DFT results

[r2SCAN+rVV10 with HSE06 band edges] P4/mmm FePd(101) on a Fdd2 PdF4(010) substrate (remark: this method failed a lab check: a barrier's change between two metals on one substrate): E_c − E_F at the interface = 0.50 eV, E_F − E_v at the interface = 2.46 eV
[HSE06] Cs1 P2 V1 (Fd-3m, no. 227): lowest q = 0 optical phonon frequency ν_opt (minus sign if imaginary) = 30.84 cm-1
[GGA-PBEsol] CsCl-type TmCd: average volume per atom = 23.9 A^3/atom [expt.: volume 24.21 Å³/atom (diffraction)]
[r2SCAN+rVV10 with HSE06 band edges] Pm-3m CoAl(110) on a Fd-3m Si(110) substrate (remark: this method failed a lab check: a barrier's change between two metals on one substrate): E_c − E_F at the interface = 0.52 eV, E_F − E_v at the interface = 0.60 eV
[GGA-PBEsol] Hg1 Sc2 Se4 (P-42m, no. 111), keeping the HgGa2Se4 lattice: lowest q = 0 optical phonon frequency ν_opt (minus sign if imaginary) = 16.36 cm-1
[r²SCAN] Ni3InSnSe2 (R-3m): avg. Bader vol. (Ni) = 12.6 Å^3, avg. Bader vol. (In) = 18.9 Å^3, avg. Bader vol. (Sn) = 20.0 Å^3, avg. Bader vol. (Se) = 21.5 Å^3
[r2SCAN+U] Ac1 F8 Li2 Pu1 (I-4, no. 82): magnitude of m_s(Pu) with SOC = 4.31 Bohr magnetons, net spin magnetic moment including spin–orbit interaction = 4.85 μB per formula unit
[r²SCAN] TiTa2B6 (P6/mmm): L* = 82, CIELAB red-green coordinate a* = -2, b* (CIELAB color) = 14, CIE 1976 a,b chroma = 14
[r²SCAN] La2Pd4GaSn3 (P-4m2), 119Sn Mössbauer spectrum: mean isomer shift δ with respect to CaSnO3 or SnO2 = 1.72 mm/s
[HSE06] monoclinic HfO2 (P21/c), Lu on Hf's site next to Ti on Hf's site: charge-state transition level (2+/1+) referenced to the VBM = 0.16 eV, charge-state transition level (2+/1+) under the CBM = 5.53 eV, charge-state transition level (1+/0) referenced to the VBM = 0.31 eV, charge-state transition level (1+/0) under the CBM = 5.37 eV, charge-state transition level (0/1−) referenced to the VBM = 0.49 eV, charge-state transition level (0/1−) under the CBM = 5.20 eV
[r²SCAN] Ag3 Ca2 Rh1 (R-3m, no. 166): imaginary part of the dielectric constant due to interband transitions at 3 eV = 5.9, imaginary part of the dielectric constant due to interband transitions at 5 eV = 3.3
[r2SCAN with HSE06 band edges] burpalite (Na2CaZrSi2O7F2), sodium monovacancy (V_Na), Wyck. 4e, frac. coords [0.11, 0.07, 0.12] (remark: further charges may be stable): number of unpaired electrons in the 0 charge state = 1, number of unpaired electrons in the -1 charge state = 0.00
[PET-OMAD-S (machine-learned potential)] V2NSb (P63/mmc) (remark: without LO-TO splitting): maximum zone-center phonon frequency (no LO-TO splitting) = 574 cm-1
[r²SCAN] Ga1 Ge1 Sr1 (P6_3/mmc, no. 194), (0001) slab, terminated by Ge over Ga and, on the other side, terminated by Sr over Ge: average surface energy of the two slab faces = 0.94 J/m^2, mean surface stress (f_xx + f_yy)/2 (tension positive) = 0.7 N/m
[HSE06] GeS2 (P-3m1): calculated lowest direct bandgap = 1.73 eV
[r²SCAN] Fe2 Ir1 Ni9 (P4/mmm, no. 123): modulus of rigidity = 98.8 GPa, E-modulus = 258 GPa, Poisson's ratio = 0.31, calculated density = 10.3 g/cm^3, K = 221 GPa, universal elastic anisotropy index = 0.76
[r²SCAN] Ca3 Ga1 N1 (Pm-3m, no. 221): mean atoms-in-molecules (AIM) charge on Ca = 1.35 e, mean atoms-in-molecules (AIM) charge on Ga = -1.98 e, mean atoms-in-molecules (AIM) charge on N = -2.06 e
[r²SCAN] Sc6Ni5 (Immm): modulus of rigidity = 40 GPa, E-modulus = 106 GPa
[vdW-DF-C09] Cd1 S1 Te2 Zn2 (I-4m2, no. 119), uniaxial strain ∥ [001]: +3%, transverse dimensions constant: lowest q = 0 optical phonon frequency ν_opt (minus sign if imaginary) = 31.28 cm-1
[r2SCAN with HSE06 band edges] NaBS2 (R-3c), interstitial H, in the growth that favours it most: energy of formation for net charge +1 with the electron chemical potential at the VBM = -0.01 eV, energy of formation for net charge -1 with the electron chemical potential at the VBM = 3.00 eV
[HSE06 + SOC] tantalum diarsenide (C2/m, no. 12), electron carriers: peak relaxation-time-normalized power factor at 900 K with S at least 100 μV K⁻¹ in absolute value = 41 ×10¹⁰ W/(m K² s)
[r2SCAN+D3(BJ)] C5N4 (R3c): lowest q = 0 optical phonon frequency ν_opt (minus sign if imaginary) = 50.76 cm-1
[r2SCAN+rVV10] Fd-3m Si(100) on Pa-3 ZnSe2(100): ideal work of separation (W_sep) = 1.38 J/m^2, minimum atom–atom distance between film and substrate = 2.19 angstrom, interfacial dipole shift = -0.387 eV
[r2SCAN shifted to the HSE06 gap] lead bismuth oxybromide (Cmcm, no. 63): static index of refraction (electronic only) = 2.32, high-frequency relative permittivity = 5.40, n(589 nm) = 2.43, Δn (long-wavelength limit) = 0.114, birefringence value (Δn) at λ = 589 nm = 0.126, V_d = 17